{"compound": "orthorhombic TaSn2", "space_group": "Fddd", "method": "r²SCAN", "ΔE_hull [meV per atom]": 47, "cohesion energy [eV atom⁻¹]": 4.82, "density of states at the Fermi level [per eV per atom]": 0.51, "unrenormalized Sommerfeld coefficient γ0 [mJ/(mol K²)]": 3.63, "volumetric mass density [g/cc]": 10.36, "spin-orbit-corrected formation energy per atom [eV atom⁻¹]": 0.007}
{"compound": "monoclinic K2Nb3O5Cl7", "space_group": "C2/c", "method": "r²SCAN", "CV,m at 50 K [J/(mol K)]": 129, "CV,m at 100 K [J/(mol K)]": 231, "CV,m at 200 K [J/(mol K)]": 328, "CV,m at 298 K [J/(mol K)]": 367, "CV,m at 600 K [J/(mol K)]": 406, "CV,m at 1000 K [J/(mol K)]": 416}
{"compound": "ThSb2", "space_group": "P4/nmm", "method": "r2SCAN+rVV10", "ΔE_hull [meV per atom]": 0.0, "cohesion energy [eV atom⁻¹]": 4.91, "density of states at the Fermi level [per eV per atom]": 0.34, "unrenormalized Sommerfeld coefficient γ0 [mJ/(mol K²)]": 2.37, "volumetric mass density [g/cc]": 8.93, "spin-orbit-corrected formation energy per atom [eV atom⁻¹]": -0.940}
{"compound": "L11 NiCu", "space_group": "R-3m", "method": "r²SCAN", "ΔE_hull [meV per atom]": 39, "cohesion energy [eV atom⁻¹]": 4.23, "density of states at the Fermi level [per eV per atom]": 0.58, "unrenormalized Sommerfeld coefficient γ0 [mJ/(mol K²)]": 2.72, "volumetric mass density [g/cc]": 9.33}
{"compound": "Y2ScPd3", "space_group": "P-3m1", "method": "r²SCAN", "ΔE_hull [meV per atom]": 44, "cohesion energy [eV atom⁻¹]": 4.97, "density of states at the Fermi level [per eV per atom]": 0.60, "unrenormalized Sommerfeld coefficient γ0 [mJ/(mol K²)]": 8.46, "volumetric mass density [g/cc]": 7.39}
{"compound": "VMnFeGe", "space_group": "F-43m", "method": "r²SCAN", "ΔE_hull [meV per atom]": 99, "cohesion energy [eV atom⁻¹]": 4.25, "density of states at the Fermi level [per eV per atom]": 0.07, "unrenormalized Sommerfeld coefficient γ0 [mJ/(mol K²)]": 0.64, "volumetric mass density [g/cc]": 8.52}
{"compound": "Heusler Pd2HfAl", "space_group": "Fm-3m", "method": "r²SCAN", "50 K vibrational entropy [J/(mol K)]": 28.0, "100 K vibrational entropy [J/(mol K)]": 68.0, "200 K vibrational entropy [J/(mol K)]": 125.6, "298 K vibrational entropy [J/(mol K)]": 162.8, "600 K vibrational entropy [J/(mol K)]": 231.2, "1000 K vibrational entropy [J/(mol K)]": 281.6}
{"compound": "HfZrTiRh", "space_group": "Imm2", "method": "r²SCAN", "ΔE_hull [meV per atom]": 65, "cohesion energy [eV atom⁻¹]": 5.99, "density of states at the Fermi level [per eV per atom]": 0.77, "unrenormalized Sommerfeld coefficient γ0 [mJ/(mol K²)]": 7.24, "volumetric mass density [g/cc]": 9.49, "spin-orbit-corrected formation energy per atom [eV atom⁻¹]": -0.445}
{"compound": "CsAgMn2I8", "space_group": "R-3", "method": "r2SCAN+U+rVV10", "ΔE_hull [meV per atom]": 106, "density of states at the Fermi level [per eV per atom]": 0.55, "unrenormalized Sommerfeld coefficient γ0 [mJ/(mol K²)]": 15.6, "volumetric mass density [g/cc]": 4.90, "spin-orbit-corrected formation energy per atom [eV atom⁻¹]": -0.679}
{"compound": "tetragonal KCdAs", "space_group": "P4/nmm", "method": "r2SCAN+rVV10", "50 K vibrational entropy [J/(mol K)]": 18.9, "100 K vibrational entropy [J/(mol K)]": 52.2, "200 K vibrational entropy [J/(mol K)]": 97.8, "298 K vibrational entropy [J/(mol K)]": 126.6, "600 K vibrational entropy [J/(mol K)]": 178.2, "1000 K vibrational entropy [J/(mol K)]": 216.0}
{"compound": "LaYS2", "space_group": "R3m", "method": "r²SCAN", "ΔE_hull [meV per atom]": 58, "cohesion energy [eV atom⁻¹]": 5.79, "density of states at the Fermi level [per eV per atom]": 0.23, "unrenormalized Sommerfeld coefficient γ0 [mJ/(mol K²)]": 2.12, "volumetric mass density [g/cc]": 5.12}
{"compound": "tetragonal YNiZnGa2", "space_group": "I-4m2", "method": "r²SCAN", "ΔE_hull [meV per atom]": 64, "cohesion energy [eV atom⁻¹]": 3.72, "density of states at the Fermi level [per eV per atom]": 0.57, "unrenormalized Sommerfeld coefficient γ0 [mJ/(mol K²)]": 6.70, "volumetric mass density [g/cc]": 6.89}
{"compound": "tetragonal TaRhIrGa", "space_group": "I-4m2", "method": "r²SCAN", "ΔE_hull [meV per atom]": 0.0, "cohesion energy [eV atom⁻¹]": 6.54, "density of states at the Fermi level [per eV per atom]": 0.19, "unrenormalized Sommerfeld coefficient γ0 [mJ/(mol K²)]": 1.76, "volumetric mass density [g/cc]": 15.28, "spin-orbit-corrected formation energy per atom [eV atom⁻¹]": -0.700}
{"compound": "heazlewoodite (nickel subsulfide) (Ni3S2)", "observed": "standard entropy = 134 J/(mol K) (trigonal, 298 K)", "method": "r²SCAN", "50 K vibrational entropy [J/(mol K)]": 6.0, "100 K vibrational entropy [J/(mol K)]": 29.0, "200 K vibrational entropy [J/(mol K)]": 82.5, "298 K vibrational entropy [J/(mol K)]": 124.0, "600 K vibrational entropy [J/(mol K)]": 205.5, "1000 K vibrational entropy [J/(mol K)]": 268.0}
{"compound": "HfFe4Ga", "space_group": "F-43m", "method": "r²SCAN", "ΔE_hull [meV per atom]": 88, "cohesion energy [eV atom⁻¹]": 4.77, "density of states at the Fermi level [per eV per atom]": 0.87, "unrenormalized Sommerfeld coefficient γ0 [mJ/(mol K²)]": 12.30, "volumetric mass density [g/cc]": 9.67, "spin-orbit-corrected formation energy per atom [eV atom⁻¹]": -0.130}
{"compound": "monoclinic NiFeS4", "space_group": "P21/c", "method": "r2SCAN+DMFT at 600 K with a fixed double counting", "percentage of magnetic-ion-derived states at the poorer edge of the DMFT gap Eg, reported as 0 if Eg is zero or set by a wide band [%]": 0.00, "electronic heat capacity coefficient by DMFT [mJ/(mol K²)]": 21.18}
{"compound": "tetragonal MgCuSi2P4", "space_group": "I-4", "method": "r²SCAN", "ΔE_hull [meV per atom]": 86, "cohesion energy [eV atom⁻¹]": 3.86, "density of states at the Fermi level [per eV per atom]": 0.60, "unrenormalized Sommerfeld coefficient γ0 [mJ/(mol K²)]": 11.28, "volumetric mass density [g/cc]": 2.88}
{"compound": "tetragonal BaLaNiO4", "space_group": "I4mm", "method": "r2SCAN+U", "ΔE_hull [meV per atom]": 25, "density of states at the Fermi level [per eV per atom]": 0.12, "unrenormalized Sommerfeld coefficient γ0 [mJ/(mol K²)]": 2.03, "volumetric mass density [g/cc]": 6.81}
{"compound": "tetragonal NiSiP2", "space_group": "P-4m2", "method": "PBEsol+DMFT", "Sommerfeld parameter γ [mJ/(mol K²)]": 4.796}
{"compound": "Ca3Ir4Ge4", "space_group": "I-43m", "observed": "Sommerfeld coefficient = 25 mJ/(mol K²) (roughly, at low temperatures, from the heat capacity, on a polycrystal)", "method": "r²SCAN", "ΔE_hull [meV per atom]": 0.0, "cohesion energy [eV atom⁻¹]": 5.32, "density of states at the Fermi level [per eV per atom]": 0.59, "unrenormalized Sommerfeld coefficient γ0 [mJ/(mol K²)]": 15.3, "volumetric mass density [g/cc]": 8.99, "spin-orbit-corrected formation energy per atom [eV atom⁻¹]": -0.732}
{"compound": "Ti2Cr2AlC3 MAX phase", "method": "PBEsol+DMFT", "Sommerfeld parameter γ [mJ/(mol K²)]": 17.360}
{"compound": "rhombohedral CuNiF6", "space_group": "R-3", "method": "r2SCAN+U", "CV,m at 50 K [J/(mol K)]": 20.0, "CV,m at 100 K [J/(mol K)]": 68.8, "CV,m at 200 K [J/(mol K)]": 134.4, "CV,m at 298 K [J/(mol K)]": 163.2, "CV,m at 600 K [J/(mol K)]": 188.8, "CV,m at 1000 K [J/(mol K)]": 196.0}
{"compound": "monoclinic Co2AsP", "space_group": "P21/m", "method": "r²SCAN", "ΔE_hull [meV per atom]": 63, "cohesion energy [eV atom⁻¹]": 4.27, "density of states at the Fermi level [per eV per atom]": 0.31, "unrenormalized Sommerfeld coefficient γ0 [mJ/(mol K²)]": 2.92, "volumetric mass density [g/cc]": 7.56}
{"compound": "Pd4Pt5Ge4", "space_group": "I4/m", "method": "r²SCAN", "ΔE_hull [meV per atom]": 94, "cohesion energy [eV atom⁻¹]": 5.01, "density of states at the Fermi level [per eV per atom]": 0.37, "unrenormalized Sommerfeld coefficient γ0 [mJ/(mol K²)]": 11.4, "volumetric mass density [g/cc]": 14.28, "spin-orbit-corrected formation energy per atom [eV atom⁻¹]": -0.339}